formula	symmetry	system	theory	remark	result	measured
VCsH<sub>3</sub>	P6<sub>3</sub>/mmc	transition: Néel	PBE force theorem	-	θ<sub>CW</sub> (magnetic force theorem) -877 K	-
Ni3SnIn2	P-6m2	-	DFT (PBEsol)	-	lowest zone-centre optic mode frequency (negative when imaginary) 78.48 cm-1; phonon-limited basal-plane resistivity at 300 K 25.03 μΩ cm; phonon-limited resistivity along the c axis at 300 K 4.355 μΩ cm; λ 0.186; mean free path of electrons at 300 K 13.46 nm	-
low carnegieite (AlNaSiO<sub>4</sub>)	-	-	r2SCAN+rVV10	without LO-TO splitting	ω<sub>max</sub>(Γ) 1076 cm-1	-
TiP<sub>2</sub>O<sub>6</sub>F<sub>2</sub>	P-3m1	-	r2SCAN+rVV10	-	frequency of the lowest Γ-point optical mode -45 cm-1; highest phonon frequency at Γ with the non-analytical term correction 1297 cm-1	-
RuO2	P42/mnm	-	GFN1-xTB (tight binding)	-	volume 10.6 Å3/atom	volume = 10.46 Å³/atom (diffraction)
Pd4Al3Si	R3	-	r2SCAN meta-GGA	-	volume 14.2 Å3/atom	-
CoTi3	P4/mmm	-	EAM (force field)	-	lowest zone-centre optic mode frequency (negative when imaginary) 166.6 cm-1	-
ZnSr<sub>2</sub>As<sub>2</sub>	Pmmn	-	HSE06 hybrid DFT	-	formation enthalpy -1.07 eV atom⁻¹	-
HAsO2	P21	-	evGW0	-	theoretical band gap 6.51 eV	-
rutile GeO2	P42/mnm	+3% biaxial strain in the (001) plane	DFT-LDA	-	theoretical band gap 1.35 eV	unstrained GeO2 (rutile, P42/mnm): band gap = 4.68 eV
CdSr	Pm-3m	shear strain of +1.12% between the [001] and [110] directions	DFT (PBEsol)	doubtful: the differences between the cells may be largely numerical noise or rounding	isotropically averaged Drude plasma energy 4.805 eV; (ρλ)_avg over directions 15.28 10⁻¹⁶ Ω m²	-
Np<sub>2</sub>Cs<sub>2</sub>O<sub>7</sub>	C2/m	-	r2SCAN meta-GGA	-	density ρ 6.62 g/cm^3; decomposition energy (negative if stable) -41 meV per atom; atomisation energy per atom 5.57 eV atom⁻¹	-
CoNiAl	P-3m1	-	r2SCAN meta-GGA	-	density ρ 6.93 g/cm^3; decomposition energy (negative if stable) 63 meV per atom; atomisation energy per atom 4.71 eV atom⁻¹; N(E<sub>F</sub>) 0.48 per eV per atom	-
lithium metatitanate (Li<sub>2</sub>TiO<sub>3</sub>)	P3<sub>1</sub>12	-	GW (G₀W₀@r2SCAN)	-	theoretical band gap 4.59 eV	-
magnesium iodide (MgI<sub>2</sub>)	-	ultrathin sheet, uniaxially strained in-plane by -0.8%, normal to a shortest lattice vector	DFT (PBEsol)	-	electron affinity 2.79 eV	-
NbTl<sub>3</sub>O<sub>4</sub>	Imm2	-	r2SCAN+rVV10	-	formation enthalpy -1.72 eV atom⁻¹	-